Computed values

crystal & space group & experiment & theory & remark & result \\
\hline
tetragonal YAu$_8$ & I4/mmm & - & r2SCAN & - & E$_{hull}$ 62 meV per atom; cohesion energy 3.79 eV atom⁻¹; total density of states (TDOS) at E$_F$ 0.34 per eV per atom; unenhanced Sommerfeld coefficient γ 7.20 mJ/(mol K²); ρ 16.55 g/cm³; spin-orbit-corrected formation energy per atom -0.286 eV atom⁻¹ \\
pyrite-type cobalt ditelluride (CoTe2) & - & CoTe2 (Pnnm): Sommerfeld coefficient 12.45 mJ/(mol K²) (below 7 K, from the heat capacity, on a single crystal), formation enthalpy -19.5 kcal/mol (measured at 603-723 K, corrected to 298 K with estimated heat capacity change, emf cell); CoTe2 (marcasite, Pnnm): cohesive energy 3.1 eV per atom (atomization enthalpy at 298 K, emf cell), density 8 g/cm³ (from X-ray cell) & r2SCAN & - & E$_{hull}$ 22 meV per atom; cohesion energy 3.23 eV atom⁻¹; total density of states (TDOS) at E$_F$ 0.27 per eV per atom; unenhanced Sommerfeld coefficient γ 1.89 mJ/(mol K²); ρ 8.05 g/cm³; spin-orbit-corrected formation energy per atom -0.137 eV atom⁻¹ \\
monoclinic Ag$_4$CdGe$_2$S$_7$ & Cc & - & r2SCAN+rVV10, harmonic & - & ω$_{max}$ (r2SCAN) 428 cm⁻¹; DFT (r2SCAN) vibrational entropy at T = 298 K 522 J/(mol K); max. imag. phonon freq. (r2SCAN, listed as negative, 0 if none) 0 cm⁻¹; r2SCAN rms vibrational amplitude of Ge per Cartesian direction at 0 K 0.0432 Å; Ge phonon band center from r2SCAN 203 cm⁻¹; germanium mean force constant ⟨F⟩ calculated with r2SCAN 244 N/m \\
rhombohedral LuPuSe$_2$ & R$\bar{3}$m & - & r2SCAN & - & E$_{hull}$ 0.0 meV per atom; cohesion energy 5.06 eV atom⁻¹; total density of states (TDOS) at E$_F$ 0.89 per eV per atom; unenhanced Sommerfeld coefficient γ 8.36 mJ/(mol K²); ρ 10.01 g/cm³; spin-orbit-corrected formation energy per atom -1.857 eV atom⁻¹ \\
monoclinic Co$_2$AgAl$_2$ & Cm & - & PBEsol+DMFT & - & Sommerfeld constant 21.400 mJ/(mol K²) \\
Pd13Sb2 & P-1 & - & r2SCAN & - & E$_{hull}$ 0.0 meV per atom; cohesion energy 4.15 eV atom⁻¹; total density of states (TDOS) at E$_F$ 0.57 per eV per atom; unenhanced Sommerfeld coefficient γ 20.2 mJ/(mol K²); ρ 11.61 g/cm³; spin-orbit-corrected formation energy per atom -0.252 eV atom⁻¹ \\
PdSO3 & P21/m & - & r2SCAN+rVV10 & - & phonon entropy S$_{ph}$(50 K) 9.5 J/(mol K); phonon entropy S$_{ph}$(100 K) 28.5 J/(mol K); phonon entropy S$_{ph}$(200 K) 65.0 J/(mol K); phonon entropy S$_{ph}$(298 K) 95.5 J/(mol K); phonon entropy S$_{ph}$(600 K) 164.5 J/(mol K); phonon entropy S$_{ph}$(1000 K) 223.0 J/(mol K) \\
cubic Ba$_2$ErRuO$_6$ & Fm$\bar{3}$m & - & r2SCAN & - & phonon entropy S$_{ph}$(50 K) 21 J/(mol K); phonon entropy S$_{ph}$(100 K) 74 J/(mol K); phonon entropy S$_{ph}$(200 K) 171 J/(mol K); phonon entropy S$_{ph}$(298 K) 247 J/(mol K); phonon entropy S$_{ph}$(600 K) 403 J/(mol K); phonon entropy S$_{ph}$(1000 K) 526 J/(mol K) \\
amorphous (HfO$_2$)$_{0.718}$(La$_2$O$_3$)$_{0.105}$(TiO$_2$)$_{0.177}$ & - & - & r2SCAN+rVV10 & a learned potential made the glass & phonon contribution to the entropy at room temperature 2.51 k_B per atom; energy of zero-point motion 65.9 meV per atom \\
orthorhombic Ta$_5$VCo$_{10}$ & Immm & - & PBEsol+DMFT & - & Sommerfeld constant 66.54 mJ/(mol K²) \\
trigonal SrCa$_2$ & P$\bar{3}$m1 & - & r2SCAN & - & E$_{hull}$ 30 meV per atom; cohesion energy 1.96 eV atom⁻¹; total density of states (TDOS) at E$_F$ 1.03 per eV per atom; unenhanced Sommerfeld coefficient γ 7.29 mJ/(mol K²); ρ 1.96 g/cm³ \\
tetragonal La$_2$MgAg & P4/mmm & - & r2SCAN & - & E$_{hull}$ 19 meV per atom; cohesion energy 3.30 eV atom⁻¹; total density of states (TDOS) at E$_F$ 0.88 per eV per atom; unenhanced Sommerfeld coefficient γ 8.32 mJ/(mol K²); ρ 5.77 g/cm³ \\
monoclinic Fe$_3$NiAs$_8$ & P2/m & - & r2SCAN & - & E$_{hull}$ 3 meV per atom; cohesion energy 3.64 eV atom⁻¹; total density of states (TDOS) at E$_F$ 0.22 per eV per atom; unenhanced Sommerfeld coefficient γ 6.1 mJ/(mol K²); ρ 7.35 g/cm³ \\
monoclinic Cs$_3$Fe$_2$Br$_8$ & C2/m & - & r2SCAN+U+rVV10 & - & E$_{hull}$ 49 meV per atom; total density of states (TDOS) at E$_F$ 0.71 per eV per atom; unenhanced Sommerfeld coefficient γ 21.8 mJ/(mol K²); ρ 3.96 g/cm³ \\
tetragonal Y$_5$Pd$_4$Ag & P4/mmm & - & r2SCAN & - & E$_{hull}$ 29 meV per atom; cohesion energy 4.76 eV atom⁻¹; total density of states (TDOS) at E$_F$ 0.60 per eV per atom; unenhanced Sommerfeld coefficient γ 14.2 mJ/(mol K²); ρ 7.42 g/cm³ \\
tetragonal Nb$_3$Al$_4$ & I4/mmm & - & PBEsol+DMFT & - & Sommerfeld constant 12.201 mJ/(mol K²) \\